Computed values

At the r²SCAN level, Ca3 H1 Rh2 (space group C2/c) shows a volume of 20 Å³ per atom.
At the r2SCAN+rVV10 level, As1 Ru1 Te1 (space group P2$_{1}$/c) shows a volume of 20 Å³ per atom.
According to r²SCAN, Ni4Ga3Ge (space group R3) has a volume of 12 Å³ per atom.
At the r2SCAN+rVV10 level, B2 N3 Th3 (space group Cmmm) shows a volume of 14 Å³ per atom.
At the r2SCAN+rVV10 level, C$_{17}$H$_{13}$N$_{3}$O (space group P-1) shows a volume of 10 Å³ per atom.
According to r2SCAN+rVV10, As1 Rh2 Te3 Y6 (space group C2/m) has a volume of 26 Å³ per atom.
According to PBEsol, As1 F1 Mg1 O4 Pb1 (space group C2/c) has a volume of 13 Å³ per atom.
At the r²SCAN level, AlC2N (space group R-3m) shows a volume of 10 Å³ per atom.
At the r2SCAN+rVV10 level, Ca2 Cs3 F7 (space group I4/mmm) shows a volume of 21 Å³ per atom.
At the rev-vdW-DF2 level, Cu1 Ge1 Zn1 (space group F-43m) shows a volume of 16 Å³ per atom.
According to PBEsol, Mg1 O2 Zn1 (space group P-4m2) ((001) plane strained biaxially by -3%) has a volume of 12 Å³ per atom.
According to r²SCAN, MnFePd4Ga2 (space group P4/mmm) has a volume of 14 Å³ per atom.
According to PBEsol, GaAl4P2As3 (space group R3m) has a volume of 22 Å³ per atom.
According to r²SCAN, Au6 Cu5 Mg1 (space group Immm) has a volume of 15 Å³ per atom.
According to HSEsol, wolframite-type indium tantalate has a volume of 12 Å³ per atom. In experiments on InTaO4 (P2/c), the volume is 11.98 Å³/atom (diffraction).
At the r²SCAN level, S1 Se1 Sn3 Te1 (space group C2/c) shows a volume of 28 Å³ per atom.